Calculated properties

In the lab, Li2O (Fm-3m) shows a Young's modulus of 140 GPa (ceramic), a C11 of 216 GPa and a C12 of 21.5 GPa (300 K, inelastic neutron scattering). We ran rVV10 on alpha-Li2O and found that its rigidity modulus μ of the isotropic aggregate is 70.5 GPa, its E (polycrystalline average) is 164 GPa, its Poisson's ratio of a randomly oriented polycrystal is 0.166, its elastic stiffness coefficient c11 is 206 GPa, its elastic stiffness coefficient c12 is 19.9 GPa and its elastic stiffness coefficient c13 is 19.9 GPa.
When the W-Cr compound WCr5 (P-1) is calculated with HSE06, the cell volume per atom is 12.0 Å3/atom.
When the Sr-Pt-Ga compound SrPtGa3 (I4mm) is calculated with r2SCAN, the imaginary part of the dielectric constant due to interband transitions at 3 eV is 6.0 and the imaginary part of the dielectric constant due to interband transitions at 5 eV is 5.7.
When the V-Au compound V2Au (C2/m) (-1.6% [001] uniaxial strain) is calculated with r2SCAN, the lowest Γ-point phonon frequency excluding acoustic modes (imaginary reported as negative) is 96.99 cm-1.
We ran r2SCAN on MnFe6P4 (manganese iron phosphide) (P-6m2) and found that its manganese 3d occupation number per atom is 5.6, its centroid of the occupied Mn 3d PDOS (EF = 0) is -3.45 eV, its iron 3d occupation number per atom is 6.9, its centroid of the occupied Fe 3d PDOS (EF = 0) is -2.75 eV, its phosphorus 3p occupation number per atom is 3.8 and its centroid of the occupied P 3p PDOS (EF = 0) is -5.71 eV.
We ran r2SCAN + spin-orbit coupling on CaIr2As2 (P3221) and found that its r2SCAN band gap with spin-orbit coupling is 0.30 eV.
When Cu2InAlS2TeSe (P1) is calculated with HSE06, the calculated Eg is 1.65 eV.
When Ni4B3 (nickel boride) (C2/c) (calculated at 600 K) is calculated with r2SCAN, the third- to second-order force ratio F3/F2 in percent at classical thermal displacements is 24, the 4ph percentage of the scattering rate of heat-carrying modes is 11 and the percentage contribution of tunneling to thermal conductivity is 14.
When KNaNb2O6 (potassium sodium niobium oxide) (R3m) is calculated with HSE06, the calculated Eg is 3.71 eV.
When Sr2PdAuP2 (strontium palladium gold phosphide) (P-6m2) is calculated with r2SCAN, the intraband plasma frequency is 3.77 eV, the RMS Fermi velocity is 8.24 ×10⁵ m/s, the ρ·λ is 28.7 ×10⁻¹⁶ Ω m², the minimum plasma frequency is 0.19 eV, the maximum Drude plasma frequency is 4.62 eV and the best-axis ρλ is 19.1 ×10⁻¹⁶ Ω m².
We ran r2SCAN+rVV10 on Nb3SBr4Cl3 (P3m1) and found that its shortest Nb–S distance is 2.39 Å, its shortest Nb–Cl distance is 2.42 Å and its shortest Nb–Br distance is 2.68 Å.
We ran r2SCAN + spin-orbit coupling on C11H12F3NO2 (P21) and found that its spin splitting ΔEVB is 0.00 meV and its spin-splitting energy ΔE (CB) is 0.00 meV.
We ran r2SCAN+rVV10 and r2SCAN on Al2Te3 (Cc) and found that its elastic constant C44 is 17.8 GPa, its elastic constant C55 is 17.1 GPa, its elastic constant C66 is 21.8 GPa, its elastic constant C15 is 7.0 GPa, its elastic constant C25 is -7.0 GPa and its elastic constant C35 is -1.6 GPa.
We ran r2SCAN on SrMn2AsP (I4mm) (calculated at 300 K) and found that its v_median of heat carriers along the axis of largest κ is 1.6 km s⁻¹ and its median heat-carrier lifetime in the most thermally conductive direction is 6.1 ps.
When the V-W-Cr compound V3WCr (C2/m) is calculated with r2SCAN, the ρ × λ (worst axis) is 9.05 ×10⁻¹⁶ Ω m².
We ran r2SCAN on the (100) surface plane of Ti-Pt-Al compound Ti6Pt7Al16 (Fm-3m) (terminated by half a layer of Pt over Ti) and found that its Δz of surface Pt (positive away from the slab center) is -0.44 Å.
When CdCN2 (I-4m2) is calculated with r2SCAN, the lowest Γ-point phonon frequency excluding acoustic modes (imaginary reported as negative) is 111.7 cm-1, the mean high-frequency relative permittivity is 3.284, the n_avg (long-wavelength limit, mean over directions) is 1.812 and the birefringence (ne − no) is 0.523.
We ran HISS on a two-dimensional (2D) nanosheet of SnZnS2 (tin zinc sulfide) (remark: doubtful) and found that its valence band maximum below the vacuum level is 4.75 eV.
We ran r2SCAN+U on Mn2AsPO7 (Cm) and found that its electron effective mass for density of states calculations is 0.48 m_e, its CB effective density of states at room temperature is 8.3e+18 cm⁻³, its energy separation to the next conduction band of the same spin is 1.18 eV, its hole mass is 13 m_e, its hole density-of-states effective mass is 15 m_e and its 300 K effective density of valence-band states NV is 1.5e+21 cm⁻³.
We ran PET-OMat (a learned potential that was trained on PBE), at its own relaxed structure and not DFT's on the Pt-Cu compound PtCu3 (Pm-3m) and found that its cell volume per atom is 12.8 Å3/atom.
When the 119Sn Mössbauer parameters of Ca-Mg-Cu-Sn compound Ca2MgCu3Sn4 (P-4m2) is calculated with r2SCAN, the mean isomer shift δ with respect to CaSnO3 or SnO2 is 1.89 mm/s.
We ran r2SCAN on K5Li2EuF10 (potassium lithium europium fluoride) (Pnma) and found that its ΔHf is -3.25 eV/atom.
We ran r2SCAN on Sm5Pt2O12 (samarium platinum oxide) (C2/m) (remark: 4f levels left out) and found that its calculated band gap including spin-orbit coupling is 0.00 eV.
When BiZrO4 (bismuth zirconium oxide) (P-1) is calculated with r2SCAN+D4, the ΔHf is -2.43 eV/atom.
We ran r2SCAN on Cr3AlB4 (chromium aluminum boride) (Pmmm) (remark: the magnetic order is undecided) and found that its magnetic moment is 0.00 μB/atom.
When Si0.96875Sn0.03125/Si0.0625Ge0.9375, strained to Si0.25Ge0.75 (001) is calculated with HSE06 + spin-orbit coupling, the conduction band offset (Si0.0625Ge0.9375 relative to Si0.96875Sn0.03125) is 0.671 eV, the valence band offset (Si0.96875Sn0.03125 relative to Si0.0625Ge0.9375) is -0.551 eV, the calculated energy gap of Si0.96875Sn0.03125 is 0.659 eV and the calculated energy gap of Si0.0625Ge0.9375 is 0.778 eV.
When electrons in the conduction band of CaWO4 (calcium tungsten oxide) (I4_1/a) is calculated with r2SCAN + spin-orbit coupling, the (PF/τ)_max (300 K) is 8.7 ×10¹⁰ W/(m K² s), the (PF/τ)_max (600 K) is 16 ×10¹⁰ W/(m K² s) and the (PF/τ)_max (900 K) is 18 ×10¹⁰ W/(m K² s).
When the (110) surface plane of Fe5SiB2 (I4/mcm) (terminated by 2 Fe over Fe2Si2 and, on the other side, terminated by B over Fe4B2) is calculated with r2SCAN, the surface energy averaged over both terminations is 2.43 J m-2 and the mean surface stress (fxx + fyy)/2 (tension positive) is 3.2 N/m.
When V3P (vanadium phosphide) (P4_2/n) is calculated with r2SCAN, the N(EF) is 0.64 per eV per atom.
We ran r2SCAN on the (010) surface plane of TeSe (P2_12_12_1) (6.6-Å-thick slab) and found that its surface electron affinity χ is 4.15 eV.
We ran r2SCAN on the Sm-Rh-In compound SmRhIn2 (Cmcm) and found that its imaginary part of the dielectric constant due to interband transitions at 3 eV is 16 and its imaginary part of the dielectric constant due to interband transitions at 5 eV is 8.3.
We ran r2SCAN on CaCu3Ga2Ru2O12 (C2/m) and found that its hole effective mass along the a axis is 0.20 m_e, its m*h,b is 1.5 m_e and its effective hole mass along the ab-plane normal is 5.4 m_e.